When Sn vacancy in La3Ga5SnO14 (P321) (in the growth that favours it most) is calculated with r2SCAN with HSE06 band edges (remark: By its imaginary polar vibration the perfect crystal would distort at 0 K, and these numbers are for the undistorted form), the defect formation energy at mid-gap is 3.88 eV.
When P-6m2 MoP(10-10) on P21 HfZrO4(001) [ferroelectric hafnia (100)], fit 2 is calculated with r2SCAN+rVV10 (remark: this method failed a lab check: work of separation), the separation work is 0.818 J/m2.
We ran r2SCAN on jarandolite CaB3O4(OH)3 and found that its electron Fröhlich coupling constant is 2.43, its electron polaron stabilization energy is 200 meV, its e⁻ polaron eff. mass is 1.0 m_0 and its effective longitudinal optical phonon frequency is 79 meV.
We ran HSE06 on Ba3Cu2Fe2O5Se2 (I4/mmm) and found that its calculated min. direct gap is 1.49 eV.
We ran r2SCAN on Ba3NiSn4 (Pmmn) and found that its D(E_F) with spin-orbit interaction is 0.68 per eV per atom.
When the (102) surface of AgCuInGaTe4 (I-4) is calculated with r2SCAN+rVV10, the surface energy σ is 0.47 J/m2.
When the inner-shell 3d electrons of Sn atoms in Ca2SnO4 (Pbam, no. 55) (reference: white tin, in space group 141) is calculated with r2SCAN, the binding energy E_B (E_VBM = 0) is 484.00 eV, the XPS chemical shift is -0.90 eV, the initial-state shift is -2.74 eV and the relaxation contribution to the binding energy shift is 1.85 eV.
When p-type carriers in CdO (P3m1, no. 156) is calculated with r2SCAN with spin–orbit coupling (remark: The undoped crystal's own electrons and holes change the coefficient by 10 μV/K or more up to 10¹⁹ per cm³ at 300 K, up to 10²⁰ at 600 K and up to 10²⁰ at 900 K, and the second set's often at heavier doping and lower temperature too. Those values, of which some even have their sign reversed, hang on the gap, and on giving electrons and holes the same relaxation time. r2SCAN usually makes a gap too narrow), the thermopower S with 1e+18 carriers/cm³ at 900 K is -98 uV/K, the thermopower S with 1e+19 carriers/cm³ at 900 K is -87 uV/K, the thermopower S with 1e+20 carriers/cm³ at 900 K is 131 uV/K and the thermopower S with 1e+21 carriers/cm³ at 900 K is 207 uV/K.
We ran r2SCAN on Sc5AuSb2 (Pbam) and found that its plasma frequency ω_p is 1.86 eV, its √⟨v_F²⟩ is 2.06 ×10⁵ m/s, its ρ_0λ product is 32.4 ×10⁻¹⁶ Ω m², its minimum plasma frequency is 1.62 eV, its maximum plasma frequency is 2.21 eV and its ρλ product along the best axis is 24.9 ×10⁻¹⁶ Ω m².
When LuInF6 (Fm-3m, no. 225) is calculated with r2SCAN, the valence-band separation E_v1 − E_v2 is 0.00 eV.
When interstitial Ag in Ag3TaS4 (P-43m) is calculated with r2SCAN+rVV10 with HSE06 band edges (remark: further charges may be stable), the transition level ε(+1/0) measured from the VBM is 1.83 eV and the donor ionization energy (+1/0) is 0.95 eV.
We ran HSE06+D3 on HfS3 (P2_1/m, no. 11) and found that its calculated direct band gap is 1.984 eV and its harmonic mean of the directional hole effective masses is 0.759 m_0. Experimentally, HfS3 (monoclinic ZrSe3-type, P21/m) has a smallest direct gap of 2.3 eV (nanostructure, UV-vis-NIR absorption).
We ran BEEF-vdW on MnGaGe (P4/nmm, no. 129) and found that its magnetization M is 0.74 μB per atom. As measured, it has a saturation moment per atom of 0.5533 μB (4.2 K, saturation magnetization).
When F-43m BeS(110) on Pn-3m Cu2O(110) is calculated with r2SCAN+rVV10 with HSE06 band edges, the valence band offset E_v(BeS) − E_v(Cu2O) is -1.68 eV and the conduction band offset E_c(BeS) − E_c(Cu2O) is 0.44 eV.
When TiPdNiIn (F-43m) is calculated with PBEsol (remark: without LO-TO splitting), the top zone-centre optical mode is 201 cm-1.
We ran r2SCAN shifted to the HSE06 gap on CaPu4O12 (C2/m, no. 12) and found that its principal refractive index at 589 nm (axis inclined 5° to c) is 2.33, its index of refraction along b at a wavelength of 589 nm is 2.86 and its refractive index (589 nm, nearly ⊥ bc plane) is 3.08.